DFT results

r²SCAN predicts that La2Sc2Sn2O (I4/mmm) has a ⟨ε<sub>2</sub>^inter⟩ (800–2500 nm) of 18.
HISS gives Ti substituting for Ge in orthorhombic MgGeN2 (Pna21) (1 in 8) a calculated largest E<sub>g</sub> near the Fermi energy of 5.443 eV and a calculated E<sub>LUMO</sub> − E<sub>HOMO</sub> of 5.443 eV. Experiment gives MgGeN2 (Pna21) a band gap of 4.28 eV (film, optical transmittance).
r²SCAN gives Au<sub>5</sub>Zn<sub>6</sub> (Immm) a real part of the dielectric constant at a wavelength of 633 nm of -17 and an imaginary part of the dielectric function at 633 nm of 12.
r²SCAN gives ordered NbGe<sub>0.5</sub>Si<sub>0.5</sub>Sb (100) (P-4m2) (top layer a half layer of NbGeSb, then NbSiSb) an E<sub>surf</sub> of 1.66 J m-2.
r2SCAN+rVV10 with HSE06 band edges gives tetragonal Pb<sub>2</sub>ZrTiO<sub>6</sub>(110) [perovskite (100)] covered by cubic PbS(100) a hole barrier from PbS into Pb<sub>2</sub>ZrTiO<sub>6</sub> of 1.83 eV.
r2SCAN+U predicts that KNaCuSi4O10 (P-1) has a paramagnetic Curie–Weiss temperature of -0.72 K.
r2SCAN+rVV10 with HSE06 band edges predicts that cubic Sc<sub>3</sub>InN(111) on trigonal ZrS<sub>2</sub>(0001) (remark: this method failed a lab check: a barrier's change between two metals on one substrate) has an electron injection barrier of 0.254 eV and a hole injection barrier of 1.42 eV.
r2SCAN+rVV10 shifted to the HSE06 gap gives C<sub>14</sub>H<sub>32</sub>N<sub>2</sub>O<sub>8</sub>P<sub>2</sub> (P-1) a refractive index (589 nm, 14° from c) of 1.58, a refractive index at 589 nm for light polarized at 36° to b of 1.66 and a real part of the refractive index at 589 nm with the electric field 36° off the a axis of 1.69.
r²SCAN gives MgRhPdGa (F-43m) an atomic volume of 14.3 Å³ per atom.
r2SCAN+rVV10 with HSE06 band edges predicts that B3 AlSb(110) covered by rhombohedral double perovskite Ba<sub>2</sub>BiSbO<sub>6</sub>(10-14) has a hole barrier from Ba<sub>2</sub>BiSbO<sub>6</sub> into AlSb of -1.14 eV.
r2SCAN+rVV10 predicts that NaTl<sub>2</sub>SrBr<sub>5</sub> (Cmc2<sub>1</sub>) has a Na–Br nearest-neighbor distance of 2.74 angstrom, a Sr–Br nearest-neighbor distance of 3.01 angstrom and a Tl–Br nearest-neighbor distance of 3.23 angstrom.
r²SCAN gives KSn<sub>2</sub> (P6<sub>3</sub>/mmc) a ρλ along the worst axis of 19.0 ×10⁻¹⁶ Ω m².
SevenNet-0 (machine-learned potential) predicts that LiLa<sub>2</sub>CuO<sub>2</sub>S<sub>2</sub> (P-4m2) (-0.8% isotropic strain within the (100) plane) has an atomic volume of 17.1 Å³ per atom.
r²SCAN gives KPdU2S4 (Cmcm) a calculated total gap width in the non-metallic spin channel of 0.77 eV.
r²SCAN gives Sc4CP2 (Pbam) a ρλ along the worst axis of 43.9 ×10⁻¹⁶ Ω m² and a transport spin polarisation of -3 %.
r²SCAN gives Ba<sub>2</sub>Au<sub>4</sub>In<sub>2</sub>Al (I4/mmm) a bare plasma frequency ω<sub>pl</sub> of 5.09 eV, a v<sub>F</sub>,rms of 8.01 ×10⁵ m/s, a ρλ of 16.1 ×10⁻¹⁶ Ω m², a minimum plasma frequency of 5.03 eV, a Drude plasma energy (maximum over directions) of 5.22 eV and a ρλ product along the best axis of 15.0 ×10⁻¹⁶ Ω m².
r²SCAN predicts that Sm2O2(CN2) (P-3m1) (remark: 4f levels left out) has an energy above the ground-state hull of 0.0 meV/atom and a crystal density of 5.90 g cm⁻³.
r²SCAN predicts that Pb<sub>3</sub>CdSe<sub>4</sub> (P4/mmm) (-1% isotropic strain within the (100) plane) has an atomic volume of 27.7 Å³ per atom.
r2SCAN + spin-orbit coupling gives Pt<sub>3</sub>Sb (I4/mmm) (remark: The undoped crystal's own electrons and holes change the coefficient by 10 μV/K or more up to 10²¹ per cm³ at 300 K, up to 10²¹ at 600 K and up to 10²¹ at 900 K, and the second set's often at heavier doping and lower temperature too. Those values, of which some even have their sign reversed, hang on the overlap, and on giving electrons and holes the same relaxation time. HSE06 gives these bands no gap) a Seebeck tensor component S<sub>aa</sub> at 300 K without doping of -11 uV/K, a Seebeck tensor component S<sub>aa</sub> at 600 K without doping of -13 uV/K, a Seebeck tensor component S<sub>aa</sub> at 900 K without doping of -11 uV/K, a S<sub>c</sub> (undoped, 300 K) of 34 uV/K, a S<sub>c</sub> (undoped, 600 K) of 38 uV/K and a S<sub>c</sub> (undoped, 900 K) of 32 uV/K.
r²SCAN predicts that CdBeSe<sub>2</sub> (Pmn2<sub>1</sub>) has an electron DOS effective mass of 0.19 m_e, an effective DOS N<sub>c</sub> (T = 300 K) of 2.1e+18 cm^-3, a splitting between the lowest and second-lowest conduction bands of 0.43 eV, a hole effective mass of 0.71 m_e, a hole DOS mass m<sub>dh</sub> of 1.6 m_e and an effective valence band density of states (300 K) of 5e+19 cm^-3.
r2SCAN+rVV10 shifted to the HSE06 gap predicts that Mo<sub>3</sub>Te<sub>2</sub>Se<sub>7</sub>Br<sub>10</sub> (P-1) has a calculated E<sub>onset</sub> − E<sub>g</sub> of 0.09 eV, a lowest photon energy with direct absorption coefficient α<sub>dir</sub> ≥ 10 μm⁻¹ of 3.08 eV, a direct absorption coefficient at 589 nm of 0.00 per μm and a photovoltaic efficiency limit of a 0.5 μm film from direct optical transitions of 12.3 %.
DFT-LDA predicts that LiAgGa2Te4 (I-42m) has an atomic volume of 28.3 Å³ per atom.
r2SCAN + spin-orbit coupling gives n-type carriers in Y<sub>6</sub>SeO<sub>12</sub> (R-3) a peak τ-scaled power factor σS²/τ at 300 K of 4.1 ×10¹⁰ W/(m K² s), a peak τ-scaled power factor σS²/τ at 600 K of 11 ×10¹⁰ W/(m K² s) and a peak τ-scaled power factor σS²/τ at 900 K of 17 ×10¹⁰ W/(m K² s).
r²SCAN gives ordered MnNi<sub>2</sub>Ga<sub>0.5</sub>Al<sub>0.5</sub> (P4/mmm) a R at λ = 450 nm of 44 %, a R at λ = 550 nm of 47 %, a R at λ = 633 nm of 47 % and a R at λ = 650 nm of 48 %.